First-principles data

In the lab, TaAl3 (I4/mmm) at ambient pressure shows a volume of 15.75 Å³/atom (293 K, diffraction). D022 TaAl3 [#139] (at 6 gigapascals) was studied in DFT (PBEsol), where its mean atomic volume equals 15.0 Å3/atom.